[r2SCAN + spin-orbit coupling] lithium nitrate (space group R3̄c), electrons as charge carriers: highest power factor over relaxation time (300 K) = 12 ×10¹⁰ W/(m K² s), highest power factor over relaxation time (600 K) = 25 ×10¹⁰ W/(m K² s), highest power factor over relaxation time (900 K) = 32 ×10¹⁰ W/(m K² s)
[r²SCAN] La₂NiPt₃As₄ (space group P4̄m2): volume = 19.3 Å³/atom
[GGA-PBEsol] Mg₃RuPd₂InGe₂ (space group Amm2): density of states within about 0.4 eV of the Fermi level = 0.407 states/eV per atom, shear modulus (Hill average) = 40.47 GPa, Young's modulus (Hill average) = 107.7 GPa, highest zone-centre vibration of the computed cell = 292.4 cm⁻¹, energy of mixing from Mg3RuPd2Ge3 and Mg3RuPd2In3 in the P-62m structure = -4.523 meV/atom, Poisson's ratio (Hill average) = 0.331
[r²SCAN] strontium boride (space group Pm3̄m): volume = 10.5 Å³/atom
[r2SCAN+rVV10] La₂YFeBi (space group P4/mmm): colour CIELAB (L*) = 74, colour CIELAB (a*) = 4, colour CIELAB (b*) = -1, colour CIELAB (C*) = 5
[r2SCAN shifted to the HSE06 gap] Sr₂CuO₂I (space group R3̄m): refractive index at long wavelengths = 1.90, electronic permittivity = 3.61, refractive index at 589 nm = 1.95, birefringence at long wavelengths = 0.030, birefringence at 589 nm = 0.043, Abbe number = 23
[r²SCAN] MnCo₄Ga₅(100) surface (space group P4/mmm), terminated by half a layer of Ga, with MnCo₄ beneath: tensile surface stress averaged over directions = 2.1 N/m
[r²SCAN] CrMnB₃ (space group Cmcm): nearest neighbours (B–B) = 1.70 Å, nearest neighbours (Mn–B) = 2.14 Å, nearest neighbours (Cr–B) = 2.29 Å
[r²SCAN] Zr3Ir2PdIn2Al (space group Amm2): volume = 18.5 Å³/atom
[GW (G0W0@HSE06)] weberite-type Ag₂Te₂O₇: quasiparticle weight at valence top = 0.73, quasiparticle weight at conduction bottom = 0.80
[LC-ωPBE] InAl₄AsPSb₃ (space group Cm): highest zone-centre vibration of the computed cell = 433.0 cm⁻¹
[vdW-DF3-opt2] SrCd₂Sb₂ (space group P3̄m1): volume = 30.2 Å³/atom; vs expt.: volume 30.04 Å³/atom (diffraction)
[B3LYP] zinc monoselenide: formation energy = -0.92 eV/atom; vs expt.: formation enthalpy -157.8 kJ/mol (α, 298.15 K, second-law evaluation, uncertainty 13, torsion-effusion vapour pressure)
[r²SCAN] RhSbSe (space group P2₁3): band edge's slope at 300 K (valence edge at a fixed lattice) = 0.19 meV/K, band edge's zero point shift (valence edge at a fixed lattice) = 28 meV, band edge's shift at 300 K (valence edge at a fixed lattice) = 67 meV
[r²SCAN] Sr₄BiO(PO₄)₃ (space group P2₁/m): mean Bader basin volume (Sr) = 16.6 Å³, mean Bader basin volume (Bi) = 19.0 Å³, mean Bader basin volume (P) = 2.8 Å³, mean Bader basin volume (O) = 15.7 Å³
[mTASK] Cd₂Mg₅O₇ (space group R3m): mean electron effective mass = 0.51 m_e